{"formula": "tetragonal Ni2RhPdSi2", "sg": "P4mm", "xc": "r2SCAN", "ε1 at 633 nm": 5.4, "imaginary part of the relative permittivity at 633 nm": 23}
{"formula": "orthorhombic Ti6CoNi2", "sg": "Amm2", "xc": "r2SCAN", "avg. Bader vol. (Ti) [Å^3]": 11.7, "avg. Bader vol. (Co) [Å^3]": 22.6, "avg. Bader vol. (Ni) [Å^3]": 21.2}
{"formula": "tetragonal BaCuPTe4", "sg": "I-4", "xc": "r2SCAN", "remark": "doubtful: the gap is so narrow that the bands may be inverted", "average electron effective mass [m_e]": 1.16}
{"formula": "MoSn15Ge16Si31Br", "sg": "P1", "xc": "r2SCAN", "maximum local moment m_max [μ_B]": 2.08, "magnetization [T]": 0.00, "FM stabilisation energy against the most favourable competing order [meV per magnetic atom]": -9}
{"formula": "NaLuS2", "sg": "R-3m", "xc": "PBE0", "cell volume per atom [A^3/atom]": 21.8, "lab value": "volume = 21.49 Å³/atom (293 K, diffraction)"}
{"formula": "MnOs2O8", "sg": "P-1", "xc": "r2SCAN+rVV10", "size of the spin moment per manganese atom with spin-orbit interaction included [μ_B]": 3.54, "size of the spin moment per osmium atom with spin-orbit interaction included [μ_B]": 0.21}
{"formula": "KLiPbF4", "sg": "P21/m", "xc": "r2SCAN shifted to the HSE06 gap", "direct absorption edge (α = 1 μm⁻¹) [eV]": 5.75, "calculated absorption threshold measured from the band-gap energy [eV]": 0.02, "direct absorption edge (α = 10 μm⁻¹) [eV]": 5.80, "direct-transition absorption coefficient α(589 nm) [per μm]": 0.00, "ideal PCE at 0.5 μm absorber thickness (direct transitions only) [%]": 0.0}
{"formula": "orthorhombic Ba2BeP2", "sg": "Ibam", "xc": "r2SCAN+rVV10", "effective hole mass along the crystallographic c axis [m_e]": 0.20, "a-axis hole effective mass [m_e]": 1.6}
{"formula": "monoclinic Ca2LaPt2", "sg": "P2_1/m", "xc": "r2SCAN", "electronic density of states at the Fermi level N(EF) [per eV per atom]": 0.50}
{"formula": "orthorhombic KPO2F2", "sg": "Pnma", "xc": "r2SCAN", "EFG tensor eigenvalue Vzz for K [×10²¹ V/m²]": 1.29, "asymmetry parameter η of the K EFG tensor": 0.51, "absolute value of the nuclear quadrupole coupling constant of potassium [MHz]": 1.88, "position of the highest-frequency peak in the potassium NQR spectrum [MHz]": 0.979, "EFG tensor eigenvalue Vzz for P [×10²¹ V/m²]": -10.4, "asymmetry parameter η of the P EFG tensor": 0.47}
{"formula": "rhombohedral LiBa3TaO6", "sg": "R-3c", "xc": "r2SCAN", "barium 5p occupation number per atom": 5.9, "Ba 5p-band center vs. VBM (occupied states) [eV]": -10.54, "tantalum 5d occupation number per atom": 2.4, "Ta 5d-band center vs. VBM (occupied states) [eV]": -2.88, "oxygen 2p occupation number per atom": 5.2, "O 2p-band center vs. VBM (occupied states) [eV]": -1.42}
{"formula": "rhombohedral In2Al5As4Sb3", "sg": "R3m", "xc": "PET-OMat-S (machine-learned potential)", "bulk modulus K [GPa]": 52}
{"formula": "orthorhombic AgMoO2(AsO4)", "sg": "P2_12_12_1", "xc": "r2SCAN", "average electron effective mass [m_e]": 2.10}
{"formula": "orthorhombic V2Al", "sg": "Cmcm", "xc": "PET-MAD-S 1.6 (machine-learned potential)", "cell volume per atom [A^3/atom]": 13.8}
{"formula": "tetragonal Cu2AuPS4", "sg": "I-42m", "xc": "r2SCAN", "E_hull [meV per atom]": 59, "cohesive energy of the solid [eV/atom]": 3.55, "density [g/cm³]": 5.49, "E_form (SOC) [eV/atom]": -0.242}
{"formula": "monoclinic KTc2O2F9", "sg": "P2/c", "xc": "r2SCAN+rVV10", "magnetization [T]": 0.12}
{"formula": "monoclinic Rh5IrIn6", "sg": "P2/m", "xc": "r2SCAN", "CIE L*": 75, "colour parameter a*": 0.00, "yellowness (b*)": 3, "CIELAB chroma C*": 3}
{"formula": "monoclinic Pd4InGaAl4", "sg": "C2/m", "xc": "MACE-MPA-0 (machine-learned potential)", "cell volume per atom [A^3/atom]": 17.1}
{"formula": "hexagonal YSc11", "sg": "P6/mmm", "xc": "r2SCAN", "magnetization [T]": 0.29, "electron spin polarisation at εF [%]": -42}
{"formula": "monoclinic Nb3Te4S2", "sg": "C2/m", "xc": "vdW-DF3-opt2", "interlayer sliding barrier [meV/Å^2]": 5.36, "interlayer sliding barrier (at the harder gap if there are two) [meV/Å^2]": 5.36}
{"formula": "Zn3Ta2O8", "sg": "C2/c", "case": "at 600 K", "xc": "r2SCAN", "ω at 50% κph accumulation [cm-1]": 39, "ω at 90% κph accumulation [cm-1]": 141}
{"formula": "amorphous Ta28.57O71.43 (at.%)", "case": "vanadium atom occupying a Ta site, averaged over sites", "xc": "HSE06", "remark": "this method failed its lab check; a learned potential made the glass", "transition level ε(-2/-3) measured from the VBM [eV]": 4.79, "transition level ε(-2/-3) measured down from the CBM [eV]": 0.10}
{"formula": "monoclinic KLiWF6", "sg": "C2/c", "xc": "r2SCAN+U", "potassium 3p occupation number per atom": 6.0, "K 3p-band center vs. VBM (occupied states) [eV]": -12.28, "tungsten 5d occupation number per atom": 3.3, "W 5d-band center vs. VBM (occupied states) [eV]": -4.00, "fluorine 2p occupation number per atom": 5.6, "F 2p-band center vs. VBM (occupied states) [eV]": -4.95}
{"formula": "tetragonal Yb2MgSi2", "sg": "P4/mbm", "case": "(110) face, terminated by a half layer of Mg, with Yb beneath", "xc": "r2SCAN", "on-site magnetic moment μ of the outermost Yb atoms [μ_B]": 0.13}
{"formula": "ZnSnF6", "sg": "P312", "xc": "vdW-DF2", "Debye temperature from elastic wave velocities [K]": 332.0}
{"formula": "tetragonal Ag2SiTe4", "sg": "I-42m", "xc": "r2SCAN+rVV10", "density of states at the Fermi level with spin-orbit coupling [per eV per atom]": 0.59}
{"formula": "β-Si3N4", "sg": "P63/m", "case": "P on Si's site next to P on Si's site", "xc": "r2SCAN", "transition level ε(+2/0) measured from the VBM [eV]": 2.23, "transition level ε(0/-2) measured from the VBM [eV]": 3.91}
{"formula": "orthorhombic LaPdAl4", "sg": "Cmcm", "xc": "r2SCAN", "mean Bader effective charge QB of La [e]": 1.23, "mean Bader effective charge QB of Pd [e]": -3.45, "mean Bader effective charge QB of Al [e]": 0.56}
{"formula": "Magnéli phase Ti9O17", "case": "+1% equibiaxial strain in (010)", "xc": "BEEF-vdW", "density of states within about 0.4 eV of the Fermi energy [states/eV per atom]": 0.560}
{"formula": "BiAlCrO6", "sg": "P42nm", "case": "at 600 K", "xc": "r2SCAN", "lattice thermal conductivity κL in the a direction [W/(m·K)]": 4.4, "κph ∥ b [W/(m·K)]": 4.4, "κL,c [W/(m·K)]": 4.6}
{"formula": "hexagonal Zr2Ti3Ir", "sg": "P6_3/mmc", "xc": "r2SCAN", "EFG tensor eigenvalue Vzz for Zr [×10²¹ V/m²]": 6.58, "asymmetry parameter η of the Zr EFG tensor": 0.00, "absolute value of the nuclear quadrupole coupling constant of zirconium [MHz]": 28.0, "position of the highest-frequency peak in the zirconium NQR spectrum [MHz]": 8.41, "EFG tensor eigenvalue Vzz for Ti [×10²¹ V/m²]": -1.48, "asymmetry parameter η of the Ti EFG tensor": 0.27}
{"formula": "triclinic C12H20", "sg": "P-1", "xc": "r2SCAN+rVV10 and r2SCAN", "αe": 0.094, "electron polaron stabilization energy [meV]": 8.0, "electron polaron effective mass [m_e]": 0.86, "hole Fröhlich coupling constant": 0.187, "mean longitudinal optical phonon energy [meV]": 90}